Simulation summary

| formula | symmetry | system | method | result | lab value |
|---|---|---|---|---|---|
| Ca2CuGa2 | C2/m | - | DFT (r2SCAN) | ΔE_hull 20 meV atom⁻¹; cohesion energy 3.17 eV atom⁻¹; Fermi-level density of states 0.49 per eV per atom; unenhanced Sommerfeld coefficient γ 5.75 mJ/(mol K²); density ρ 4.27 g/cm^3 | - |
| Co₄Y₃B₄C₃ | I4/mmm, tetragonal | - | DFT (r2SCAN) | ΔE_hull 58 meV atom⁻¹; cohesion energy 6.06 eV atom⁻¹; Fermi-level density of states 0.43 per eV per atom; unenhanced Sommerfeld coefficient γ 14.1 mJ/(mol K²); density ρ 6.00 g/cm^3 | - |
| Bi₂O₂Se | I4/mmm, tetragonal | at 10 GPa | DFT (r2SCAN) | S(298.15 K) 153.10 J/(mol K) | Bi2O2Se (I4/mmm): standard entropy = 180 J/(mol K) (at 298 K, from decomposition pressures) |
| Ir₃Sr₂As₄ | Fmmm, orthorhombic | - | DFT (r2SCAN) | ΔE_hull 82 meV atom⁻¹; cohesion energy 4.76 eV atom⁻¹; Fermi-level density of states 0.58 per eV per atom; unenhanced Sommerfeld coefficient γ 12.24 mJ/(mol K²); density ρ 9.05 g/cm^3; formation energy per atom including spin-orbit coupling -0.695 eV atom⁻¹ | - |